First-principles data

[MS1] Pb3SrTa2O9 (P-3m1), on the lattice of Ba3SrTa2O9: calculated electronic band gap = 2.72 eV
[evGW@r2SCAN] orthorhombic Ag₂SO₄: calculated electronic band gap = 3.88 eV; vs observed: band gap = 3.86 eV (orthorhombic, powder, 300 K, UV-vis-NIR diffuse reflectance)
[DFT-r2SCAN] AlZn₈Ag₂ (C2/m, #12): calculated electronic band gap = 0.00 eV
[optB88-vdW] corundum (Al₂O₃): calculated electronic band gap = 6.13 eV; vs observed: band gap = 8.8 eV (α (sapphire))
[DFT-HSE06] ordered CdTe₀.₇₅Se₀.₂₅ (Pmm2, #25): calculated electronic band gap = 1.39 eV
[DFT-r2SCAN] Ti₄LiO₈ (Cm, #8): calculated electronic band gap = 0.00 eV
[DFT-HSE06] TiZr₂Se₆ (C2/m, #12): calculated electronic band gap = 0.64 eV
[DFT-HSE06] Ag₂LaGeSi (I4mm, #107), (001) biaxial strain, ε = -1.2%: calculated electronic band gap = 0.00 eV
[DFT-HSE06] PtGd₄Si₃ (Pm, #6): calculated electronic band gap = 0.00 eV
[rMS-RPBEl] SrCaPt3Zn (R3m), at 10 GPa: calculated electronic band gap = 0.00 eV
[HSE12] Cu₄Si (I4/m, #87), uniaxial strain ε = -1% along [110]: calculated electronic band gap = 0.00 eV
[DFT-HSE06] Ce₂NaKS₄ (Imma, #74): calculated electronic band gap = 2.52 eV
[DFT-PBEsol] TaHfScO₆ (P3̄1c, #163), -2.25% (0001) biaxial strain, out-of-plane dimension fixed: calculated electronic band gap = 3.50 eV
[DFT-HSE06] RhNa₂ (Fm3̄m, #225) (remark: doubtful: the run may have ended in a false, metastable or unconverged electronic or spin state): calculated electronic band gap = 0.00 eV
[DFT-HSE06] HfSiO4 (I41/amd), +3% shear strain between [110] and [001]: calculated electronic band gap = 6.73 eV; vs observed: unstrained HfSiO4 (amorphous): band gap = 6.0 eV
[DFT-HSE06] VNi₂BO₆ (Pnma, #62): calculated electronic band gap = 2.98 eV